Simulation summary

Calculations on cubic SnTe<sub>3</sub>O<sub>8</sub> [Ia-3, No. 206] with DFT (r2SCAN) yield a bulk modulus K of 33 GPa. With DFT (r2SCAN), we obtain for hexagonal Bi<sub>3</sub>InPt<sub>4</sub>Li [P-6m2, No. 187] a bulk modulus K of 114 GPa. Calculations on KCu3S2 [C2/m] with DFT (r2SCAN) yield a bulk modulus K of 50 GPa. With DFT (r2SCAN), we obtain for monoclinic Ga<sub>2</sub>Au<sub>4</sub>Zr<sub>3</sub> [C2/m, No. 12] a bulk modulus K of 141 GPa. With HSE12, we obtain for triclinic CsHHfF<sub>6</sub> [P1, No. 1] a bulk modulus K of 5 GPa. Calculations on tetragonal Mg<sub>4</sub>CdS<sub>2</sub>Se<sub>3</sub> [I-4m2, No. 119] with PET-OMat-S (machine-learned potential) yield a bulk modulus K of 48 GPa. Calculations on orthorhombic Rh<sub>2</sub>RuTi<sub>3</sub>SiP<sub>2</sub> [Amm2, No. 38] with r2SCAN+rVV10 yield a bulk modulus K of 226 GPa. With EAM (force field), we obtain for rhombohedral Cu<sub>3</sub>Co<sub>3</sub>Pt<sub>2</sub> [R-3m, No. 166] (superlattice with 1/1 periodicity) a bulk modulus K of 178 GPa. With PET-OMAD-S (machine-learned potential), we obtain for CsCl-type FeSi a bulk modulus K of 240 GPa. Experimentally, it has a bulk modulus of 225 GPa (powder, experimental equation of state to 67 GPa). Calculations on orthorhombic ZnNi<sub>2</sub>Fe<sub>2</sub>Ta [Imm2, No. 44] (superlattice with 1/1 periodicity) with DFT-LDA (remark: doubtful) yield a bulk modulus K of 258 GPa. With PET-OMAD-S (machine-learned potential), we obtain for PbSi3O8 [P2/m] a bulk modulus K of 231 GPa. Calculations on tetragonal AgCuSc<sub>2</sub> [P4/mmm, No. 123] with DFT (r2SCAN) yield a bulk modulus K of 92 GPa. With DFT (r2SCAN), we obtain for orthorhombic CaBaGe [Pnma, No. 62] a bulk modulus K of 32 GPa. With DFT (r2SCAN), we obtain for rhombohedral Ru<sub>2</sub>O<sub>3</sub>F<sub>3</sub> [R-3, No. 148] a bulk modulus K of 79 GPa. Calculations on CaLaB12 [P4/mmm] with DFT (r2SCAN) yield a bulk modulus K of 168 GPa. Calculations on tetragonal V<sub>5</sub>Ta<sub>3</sub>O<sub>20</sub> [P4, No. 75] with r2SCAN+U yield a bulk modulus K of 51 GPa. Calculations on C20H14CdO10 [P-1] with r2SCAN+rVV10 yield a bulk modulus K of 22 GPa. With DFT (PBEsol), we obtain for orthorhombic ordered In<sub>0.5</sub>Al<sub>0.5</sub>Se [Pnma, No. 62] a bulk modulus K of 20 GPa. Calculations on monoclinic Cr<sub>2</sub>InKO<sub>8</sub> [C2/m, No. 12] with DFT (r2SCAN) yield a bulk modulus K of 28 GPa. With DFT (r2SCAN), we obtain for Al2C [P63/mmc] a bulk modulus K of 131 GPa. Calculations on CoIr [P-6m2] with DFT (r2SCAN) yield a bulk modulus K of 287 GPa. Calculations on trigonal Zn<sub>2</sub>CdMgO<sub>4</sub> [P3m1, No. 156] with DFT (PBEsol) yield a bulk modulus K of 124 GPa. Calculations on monoclinic TcFe<sub>2</sub>O<sub>5</sub> [C2/c, No. 15] with r2SCAN+U yield a bulk modulus K of 221 GPa. With r2SCAN+rVV10, we obtain for monoclinic ordered La<sub>2</sub>Br<sub>2.5</sub>Cl<sub>0.5</sub> [C2/m, No. 12] a bulk modulus K of 32 GPa.